With r2SCAN with HSE06 band edges, we obtain for an As dopant on a Si site (As(Si)) in ordered TiPtSn0.5Si0.5 (Pm) (Wyckoff site 1b, x = 0.62, y = 0.5, z = 0.37, growth conditions minimizing the defect formation energy) (remark: further charges may be stable) an E_form at the VBM (q = +1) of -0.69 eV and an E_form at the VBM (q = 0) of 0.73 eV. Calculations on ordered In0.75Al0.25As (R3m) with DFT (PBEsol) yield a minimum optical phonon frequency ω_min at the Γ point (imaginary modes negative) of 35.62 1/cm. Calculations on Mn11Pd21 (P4/mmm) (at 300 K) with DFT (r2SCAN) (remark: metallic, and in good metals electrons carry most of the heat; the lattice part leaves out scattering by electrons, so may be too high) yield a lattice heat conductivity of 4.1 W/m-K, a κ_lat without phonon-isotope scattering of 4.2 W/m-K, a phonon thermal conductivity κ_ph in grains of size 100 nm of 3.3 W/m-K, a phononic thermal diffusivity of 1.5 mm²/s, a ρc_v of 2.66 MJ/(m³ K) and a heat-capacity-weighted anharmonic phonon linewidth as a percentage of frequency of 1.7. Calculations on Ga2NP (P3m1) with DFT (r2SCAN) yield a ΔH_f of -0.3 eV atom⁻¹. Calculations on FePdAgAu (P4mm) with r2SCAN + SOC yield a spin-only magnetisation of 0.65 T. With r2SCAN + SOC, we obtain for mobile holes (h⁺) in Li4SrN2 (I41/amd) (remark: The undoped crystal's own electrons and holes change the coefficient by 10 μV/K or more up to 10¹⁸ per cm³ at 900 K, and the second set's often at heavier doping and lower temperature too. Those values hang on the gap, and on giving electrons and holes the same relaxation time. r2SCAN usually makes a gap too narrow. HSE06 gives these bands a gap of 1.83 eV) a thermopower at 300 K for a doping level of 1e+18 cm⁻³ of 699 μV K⁻¹, a thermopower at 300 K for a doping level of 1e+19 cm⁻³ of 501 μV K⁻¹, a thermopower at 300 K for a doping level of 1e+20 cm⁻³ of 303 μV K⁻¹ and a thermopower at 300 K for a doping level of 1e+21 cm⁻³ of 113 μV K⁻¹. With rMS-RPBEl, we obtain for A15 trimolybdenum silicide ((001) in-plane biaxial strain of +1.5%) a calculated E_g of 0.0 eV. In experiments on unstrained Mo3Si (Pm-3n), the band gap is 0 eV (a metal, no gap). Calculations on Hf2Zr4Ti (C2/m) with DFT (r2SCAN) yield a magnitude of m_s(Ti) with SOC of 0.81 Bohr magnetons. Calculations on YNi4Rh (F-43m) with DFT (r2SCAN) yield a local magnetic moment on Y of -0.09 Bohr magnetons, a local magnetic moment on Ni of 0.63 Bohr magnetons and a local magnetic moment on Rh of 0.65 Bohr magnetons. Calculations on Ti6Sn2O (I4/mmm) with r2SCAN+DMFT at 600 K with a fixed double counting, paramagnetic yield a PM-state E_gap (DMFT) of 0.0 eV, a DMFT mass enhancement of 1.38, a DMFT instantaneous local magnetic moment of 1.65 Bohr magnetons and a DMFT local moment m_loc on long timescales of 0.32 Bohr magnetons. With DFT (r2SCAN), we obtain for the (001) surface of Li4P2O8·4H2O (P21/c) (ending in H (out of OH) over O (out of OH), O, H, H, H, O, PO, LiO, O, 2 Li, O, LiO, PO, O, H, H, H, O, OH, OH and O) a surface energy γ of 0.6 J m-2. Calculations on a Si dopant on an Al site (Si(Al)) in ordered Ga0.875Al0.125P (F-43m) (optimal growth conditions for forming the defect) with r2SCAN with HSE06 band edges yield an E_form (E_F at midgap) of 0.16 eV. With DFT (r2SCAN), we obtain for Zr4Zn2In (Cc) a ΔH_f of -0.3 eV atom⁻¹. Calculations on a dilute Ir solute in EuCdPb (P63mc) with DFT (r2SCAN) (remark: it replaces Pb; with a chemical potential of -0.78 eV for the replaced atom) yield a solution energy E_sol (elemental solute reference) of 0.47 eV. Calculations on Ti2NiAl3 (P63/mmc) with DFT (r2SCAN) yield a ρ of 4.40 g/cc, a cohesive energy E_c of 4.68 eV atom⁻¹ and a DOS at E_F of 0.55 per eV per atom. Calculations on Ca8PtN4 (F-43m) with DFT (r2SCAN) yield a vibrational frequency with the highest IR intensity of 324 1/cm, an integrated IR intensity (strongest peak) of 9034 km/mol, an infrared intensity sum of 12461 km/mol and a highest longitudinal-optic (LO) polar mode frequency of 448 1/cm. With r2SCAN+rVV10, we obtain for a (001)-oriented surface of Ba3TaAs3O (Pnma) (Ba3As-terminated, with 2 As beneath) a surface energy γ of 0.4 J m-2. With DFT (r2SCAN), we obtain for Ir3PdGe4 (Pm) a calculated band-gap energy (incl. SOC) of 0.00 eV. Calculations on Ba5Bi3F (I4/mcm) with r2SCAN+rVV10 yield an average Bader volume per Ba atom of 31.4 Å3, an average Bader volume per Bi atom of 59.7 Å3 and an average Bader volume per F atom of 16.5 Å3. With DFT-LDA, we obtain for Cr2Ru2Fe2InGa (P-4m2) (1 + 1 superlattice) a density of electronic states g(E) within roughly 0.4 eV on either side of the Fermi level of 1.036 states/eV per atom, a spin polarisation near the Fermi level of 65.11 % and a maximum site-projected spin moment of 1.748 Bohr magnetons. With DFT (r2SCAN), we obtain for CoPd8 (I4/mmm) an average interband ε₂ between 800 and 2500 nm of 47. Calculations on AgPO3 (P21/c) with DFT (r2SCAN) yield a nearest-neighbour P–O distance of 1.49 Å and a nearest-neighbour Ag–O distance of 2.37 Å. With DFT (r2SCAN), we obtain for Sr3H5At (Cmcm) a VB1–VB2 splitting of 0.36 eV. Calculations on ordered Mg0.875Cd0.0625Zn0.0625O (Pmmm) with DFT (r2SCAN) yield a Mg a-axis RMS displacement at 298 K of 0.067 Å, a root mean square displacement (RMSD) of Mg along the crystallographic b axis at 298 K of 0.066 Å, a Mg c-axis RMS displacement at 298 K of 0.065 Å, a Cd a-axis RMS displacement at 298 K of 0.054 Å, a root mean square displacement (RMSD) of Cd along the crystallographic b axis at 298 K of 0.061 Å and a Cd c-axis RMS displacement at 298 K of 0.062 Å.